Computed values

Calculations on Cu2ScTe3 (P21/m) with r2SCAN+rVV10 yield a ΔE_hull of 32 meV per atom, an atomisation energy per atom of 3.94 eV atom⁻¹, a Fermi-level density of states of 0.34 per eV per atom, a bare Sommerfeld coefficient of 4.86 mJ/(mol K²), a mass per unit volume of 6.05 g/cm3 and a ΔHf (incl. SOC) of -0.611 eV atom⁻¹.
With r2SCAN, we obtain for Sc₂AlGe₂ (scandium aluminum germanide) (No. 71) a ΔE_hull of 24 meV per atom, an atomisation energy per atom of 4.60 eV atom⁻¹, a Fermi-level density of states of 0.47 per eV per atom, a bare Sommerfeld coefficient of 5.60 mJ/(mol K²) and a mass per unit volume of 4.72 g/cm3.
With r2SCAN, we obtain for Ca₂Au₂Al intermetallic (No. 12) a ΔE_hull of 43 meV per atom, an atomisation energy per atom of 3.67 eV atom⁻¹, a Fermi-level density of states of 0.63 per eV per atom, a bare Sommerfeld coefficient of 7.45 mJ/(mol K²), a mass per unit volume of 7.11 g/cm3 and a ΔHf (incl. SOC) of -0.773 eV atom⁻¹.
Calculations on NiPd2Sb2 (Ibam) with r2SCAN yield a ΔE_hull of 1 meV per atom, an atomisation energy per atom of 3.96 eV atom⁻¹, a Fermi-level density of states of 0.41 per eV per atom, a bare Sommerfeld coefficient of 4.80 mJ/(mol K²), a mass per unit volume of 9.59 g/cm3 and a ΔHf (incl. SOC) of -0.362 eV atom⁻¹.
With r2SCAN, we obtain for As1 Hg1 O6 Pt1 (No. 163) a ΔE_hull of 58 meV per atom, an atomisation energy per atom of 3.67 eV atom⁻¹, a Fermi-level density of states of 0.20 per eV per atom, a bare Sommerfeld coefficient of 4.32 mJ/(mol K²), a mass per unit volume of 8.67 g/cm3 and a ΔHf (incl. SOC) of -0.785 eV atom⁻¹.
Calculations on cobalt mononitride (CoN) (No. 216) (+1% biaxial strain parallel to (110)) with PBEsol+DMFT yield a γ of 5.254 mJ/(mol K²).
Calculations on cubic Laves phase YCo2 (Fd-3m) (+1.6% biaxial strain in the (111) plane, other dimensions held) with PBEsol+DMFT yield a γ of 13.026 mJ/(mol K²). As measured, unstrained YCo2 (Fd-3m) has a Sommerfeld coefficient of 36.3 mJ/(mol K²).
With r2SCAN, we obtain for Ag₅AuSe₃ (silver gold selenide) (No. 2) a ΔE_hull of 99 meV per atom, an atomisation energy per atom of 2.86 eV atom⁻¹, a Fermi-level density of states of 0.03 per eV per atom, a bare Sommerfeld coefficient of 0.72 mJ/(mol K²), a mass per unit volume of 8.27 g/cm3 and a ΔHf (incl. SOC) of -0.036 eV atom⁻¹.